DFT results

According to r²SCAN, MgHfZn11 (C2/m) has a ΔE_hull of 68 meV atom⁻¹, a cohesion energy of 1.94 eV/atom, a DOS at the Fermi level of 0.22 per eV per atom, a γ_band of 6.9 mJ/(mol K²), a volumetric mass density of 7.87 g/cm³ and a formation enthalpy with spin-orbit coupling of -0.075 eV/atom. According to r²SCAN, Y₄Au₂O (P2₁/m) has a ΔE_hull of 60 meV atom⁻¹, a cohesion energy of 5.19 eV/atom, a DOS at the Fermi level of 0.92 per eV per atom, a γ_band of 15.26 mJ/(mol K²), a volumetric mass density of 7.41 g/cm³ and a formation enthalpy with spin-orbit coupling of -1.481 eV/atom. At the r2SCAN+rVV10 level, HgSn₃SbP (P2₁/m) shows a ΔE_hull of 83 meV atom⁻¹, a cohesion energy of 2.86 eV/atom, a DOS at the Fermi level of 0.30 per eV per atom, a γ_band of 4.26 mJ/(mol K²), a volumetric mass density of 7.26 g/cm³ and a formation enthalpy with spin-orbit coupling of 0.058 eV/atom. According to r²SCAN, Mg2Zn3Ga (Cm) has a ΔE_hull of 45 meV atom⁻¹, a cohesion energy of 1.90 eV/atom, a DOS at the Fermi level of 0.26 per eV per atom, a γ_band of 3.66 mJ/(mol K²) and a volumetric mass density of 5.08 g/cm³. At the r²SCAN level, LaPd₂Si (Cmcm) shows a ΔE_hull of 0.0 meV atom⁻¹, a cohesion energy of 5.15 eV/atom, a DOS at the Fermi level of 0.54 per eV per atom, a γ_band of 5.08 mJ/(mol K²) and a volumetric mass density of 7.88 g/cm³. At the r²SCAN level, ErNiGa₂ (Cmcm) shows a ΔE_hull of 0.0 meV atom⁻¹, a DOS at the Fermi level of 0.36 per eV per atom, a γ_band of 3.36 mJ/(mol K²) and a volumetric mass density of 9.13 g/cm³. According to r²SCAN, CeRuAsH (P4/nmm) has a ΔE_hull of 22 meV atom⁻¹, a cohesion energy of 4.75 eV/atom, a DOS at the Fermi level of 0.72 per eV per atom, a γ_band of 6.80 mJ/(mol K²) and a volumetric mass density of 8.05 g/cm³. According to r²SCAN, fluorite-type LuH2 (Fm-3m) has a ΔE_hull of 0.0 meV atom⁻¹, a cohesion energy of 3.76 eV/atom, a DOS at the Fermi level of 0.18 per eV per atom, a γ_band of 1.29 mJ/(mol K²) and a volumetric mass density of 9.45 g/cm³. In experiments on it, the Sommerfeld coefficient is 2.1 mJ/(mol K²) (with about 5% of lutetium metal in the powder, below 7 K, from the heat capacity, on cold-pressed powders) and the density is 9.22 g/cm³ (fluorite). At the r2SCAN+rVV10 level, Fe2TaTe3 (P21/m) shows a ΔE_hull of 21 meV atom⁻¹, a cohesion energy of 4.52 eV/atom, a DOS at the Fermi level of 0.20 per eV per atom, a γ_band of 2.88 mJ/(mol K²), a volumetric mass density of 7.83 g/cm³ and a formation enthalpy with spin-orbit coupling of -0.228 eV/atom. According to r2SCAN+rVV10, Y₅CTe₅ (C2/m) has a ΔE_hull of 79 meV atom⁻¹, a cohesion energy of 5.22 eV/atom, a DOS at the Fermi level of 0.26 per eV per atom, a γ_band of 6.8 mJ/(mol K²), a volumetric mass density of 5.76 g/cm³ and a formation enthalpy with spin-orbit coupling of -1.402 eV/atom. At the r²SCAN level, CaPt₄Tl (F4̄3m) shows a ΔE_hull of 0.0 meV atom⁻¹, a cohesion energy of 5.14 eV/atom, a DOS at the Fermi level of 0.29 per eV per atom, a γ_band of 4.08 mJ/(mol K²), a volumetric mass density of 15.27 g/cm³ and a formation enthalpy with spin-orbit coupling of -0.614 eV/atom. At the r2SCAN+rVV10 level, Cs₄La₃PaSe₈ (R3̄m) shows a ΔE_hull of 12 meV atom⁻¹, a cohesion energy of 4.72 eV/atom, a DOS at the Fermi level of 0.40 per eV per atom, a γ_band of 14.9 mJ/(mol K²), a volumetric mass density of 5.36 g/cm³ and a formation enthalpy with spin-orbit coupling of -1.948 eV/atom. At the r²SCAN level, Sr2Au7Bi (P-4m2) shows a ΔE_hull of 66 meV atom⁻¹, a cohesion energy of 3.47 eV/atom, a DOS at the Fermi level of 0.31 per eV per atom, a γ_band of 7.2 mJ/(mol K²), a volumetric mass density of 12.28 g/cm³ and a formation enthalpy with spin-orbit coupling of -0.468 eV/atom. At the r²SCAN level, Ta₄V₂Si₅ (Ibam) shows a ΔE_hull of 12 meV atom⁻¹, a cohesion energy of 6.48 eV/atom, a DOS at the Fermi level of 0.54 per eV per atom, a γ_band of 13.9 mJ/(mol K²), a volumetric mass density of 10.11 g/cm³ and a formation enthalpy with spin-orbit coupling of -0.616 eV/atom. According to r²SCAN, Ba₂Sr₃Sn₄ (P2₁/c) has a ΔE_hull of 24 meV atom⁻¹, a cohesion energy of 3.28 eV/atom, a DOS at the Fermi level of 0.89 per eV per atom, a γ_band of 18.90 mJ/(mol K²), a volumetric mass density of 4.84 g/cm³ and a formation enthalpy with spin-orbit coupling of -0.786 eV/atom. According to r²SCAN, La2Cu3Sn6 (I4mm) has a ΔE_hull of 21 meV atom⁻¹, a cohesion energy of 3.98 eV/atom, a DOS at the Fermi level of 0.33 per eV per atom, a γ_band of 8.6 mJ/(mol K²), a volumetric mass density of 7.43 g/cm³ and a formation enthalpy with spin-orbit coupling of -0.425 eV/atom. According to r²SCAN, Hf₂NiPt (Amm2) has a ΔE_hull of 20 meV atom⁻¹, a cohesion energy of 6.61 eV/atom, a DOS at the Fermi level of 0.50 per eV per atom, a γ_band of 4.76 mJ/(mol K²), a volumetric mass density of 14.53 g/cm³ and a formation enthalpy with spin-orbit coupling of -0.847 eV/atom. According to r²SCAN, Mg₅Pt₆Cu (Immm) has a ΔE_hull of 6 meV atom⁻¹, a cohesion energy of 4.67 eV/atom, a DOS at the Fermi level of 0.27 per eV per atom, a γ_band of 7.6 mJ/(mol K²), a volumetric mass density of 12.45 g/cm³ and a formation enthalpy with spin-orbit coupling of -0.760 eV/atom. According to r²SCAN, V₂FePd₈ (C2/m) has a ΔE_hull of 34 meV atom⁻¹, a cohesion energy of 4.47 eV/atom, a DOS at the Fermi level of 0.79 per eV per atom, a γ_band of 20.5 mJ/(mol K²) and a volumetric mass density of 10.49 g/cm³. According to r²SCAN, MgCo6As3P (P-6m2) has a ΔE_hull of 42 meV atom⁻¹, a cohesion energy of 4.11 eV/atom, a DOS at the Fermi level of 0.31 per eV per atom, a γ_band of 8.1 mJ/(mol K²) and a volumetric mass density of 7.76 g/cm³. According to r2SCAN+rVV10, U3ZrSb5 (P63/mcm) has a ΔE_hull of 0.0 meV atom⁻¹, a cohesion energy of 4.95 eV/atom, a DOS at the Fermi level of 0.56 per eV per atom, a γ_band of 11.88 mJ/(mol K²), a volumetric mass density of 10.03 g/cm³ and a formation enthalpy with spin-orbit coupling of -0.722 eV/atom. At the r²SCAN level, La₃Pd₂ZnIn₃ (P6̄2m) shows a ΔE_hull of 4 meV atom⁻¹, a cohesion energy of 3.97 eV/atom, a DOS at the Fermi level of 0.45 per eV per atom, a γ_band of 9.45 mJ/(mol K²) and a volumetric mass density of 7.88 g/cm³. At the r²SCAN level, SrPd₆As₄ (P6̄m2) shows a ΔE_hull of 50 meV atom⁻¹, a cohesion energy of 3.99 eV/atom, a DOS at the Fermi level of 0.53 per eV per atom, a γ_band of 13.9 mJ/(mol K²) and a volumetric mass density of 8.96 g/cm³. At the r²SCAN level, Mg₃Pt₂Ag (P4/mmm) shows a ΔE_hull of 17 meV atom⁻¹, a cohesion energy of 3.90 eV/atom, a DOS at the Fermi level of 0.26 per eV per atom, a γ_band of 3.66 mJ/(mol K²), a volumetric mass density of 9.68 g/cm³ and a formation enthalpy with spin-orbit coupling of -0.649 eV/atom. At the r²SCAN level, MgTiAg₂ (Fm3̄m) shows a ΔE_hull of 117 meV atom⁻¹, a cohesion energy of 3.05 eV/atom, a DOS at the Fermi level of 0.55 per eV per atom, a γ_band of 5.16 mJ/(mol K²) and a volumetric mass density of 6.82 g/cm³. At the r²SCAN level, Zr₃Pd₄Ge₄ (Immm) shows a ΔE_hull of 51 meV atom⁻¹, a cohesion energy of 5.26 eV/atom, a DOS at the Fermi level of 0.22 per eV per atom, a γ_band of 5.7 mJ/(mol K²) and a volumetric mass density of 8.77 g/cm³. At the r²SCAN level, Y₂TiIr₄Ge₃ (P4̄m2) shows a ΔE_hull of 35 meV atom⁻¹, a cohesion energy of 6.22 eV/atom, a DOS at the Fermi level of 0.51 per eV per atom, a γ_band of 12.0 mJ/(mol K²), a volumetric mass density of 11.28 g/cm³ and a formation enthalpy with spin-orbit coupling of -0.900 eV/atom. According to r²SCAN, Ba₂MnIr₃O₁₂ (R3̄m) has a ΔE_hull of 53 meV atom⁻¹, a cohesion energy of 5.05 eV/atom, a DOS at the Fermi level of 0.29 per eV per atom, a γ_band of 12.2 mJ/(mol K²), a volumetric mass density of 7.51 g/cm³ and a formation enthalpy with spin-orbit coupling of -1.576 eV/atom. According to r²SCAN, TiRhZn₄ (F4̄3m) has a ΔE_hull of 66 meV atom⁻¹, a cohesion energy of 3.00 eV/atom, a DOS at the Fermi level of 0.73 per eV per atom, a γ_band of 10.38 mJ/(mol K²) and a volumetric mass density of 8.28 g/cm³. According to r²SCAN, Sr₂Au₂Sn (C2/c) has a ΔE_hull of 21 meV atom⁻¹, a cohesion energy of 3.54 eV/atom, a DOS at the Fermi level of 0.23 per eV per atom, a γ_band of 2.65 mJ/(mol K²), a volumetric mass density of 8.40 g/cm³ and a formation enthalpy with spin-orbit coupling of -0.798 eV/atom. According to r²SCAN, Mn₂Pd₉Au (P4/mmm) has a ΔE_hull of 5 meV atom⁻¹, a cohesion energy of 4.17 eV/atom, a DOS at the Fermi level of 0.83 per eV per atom, a γ_band of 23.5 mJ/(mol K²), a volumetric mass density of 11.59 g/cm³ and a formation enthalpy with spin-orbit coupling of -0.269 eV/atom. At the r²SCAN level, Sr₃Ga₂Si₄ (C2/m) shows a ΔE_hull of 76 meV atom⁻¹, a cohesion energy of 3.74 eV/atom, a DOS at the Fermi level of 0.10 per eV per atom, a γ_band of 2.16 mJ/(mol K²) and a volumetric mass density of 4.03 g/cm³.